[r2SCAN+U] K2Mn(SO4)2·2H2O (P-1): E_above_hull = 0.0 meV per atom, density ρ = 2.66 g cm⁻³
[r2SCAN+rVV10] lanthanum arsenide LaAs2 (#14), at 600 kelvin: grain-interior phonon thermal conductivity parallel to a at 100 nm grain size = 2.0 W/(m·K), single-grain lattice thermal conductivity κ_l (b axis, 100 nm grain) = 1.5 W/(m·K), lattice thermal conductivity along the c axis within a single 100 nm grain = 1.8 W/(m·K)
[MACE-MPA-0 (machine-learned potential)] GeSe (P63/mmc): cell volume per atom = 23.2 Å3/atom [measured: GeSe (Pnma): volume 22.91 Å³/atom (diffraction)]
[r2SCAN] Ti2Ru intermetallic (#164): cell volume per atom = 15.2 Å3/atom
[r2SCAN+rVV10] I41/amd Sn(101) on I41md NbAs(001), fit 4: minimum distance across the interface d_min = 2.87 angstrom
[r2SCAN+U] NaNiAsO4 (R-3): valence-band hole effective mass within the ab plane = 9.3 m_e, m_h* (∥ c) = 21 m_e
[r2SCAN + SOC] V3CrMn2 intermetallic (#123): spin-only saturation magnetization μ₀M_s = 0.12 T
[r2SCAN] Eu6OsO12 (R-3): worst-axis ρ_0λ = 94.2 ×10⁻¹⁶ Ω m², degree of transport spin polarisation = 100 %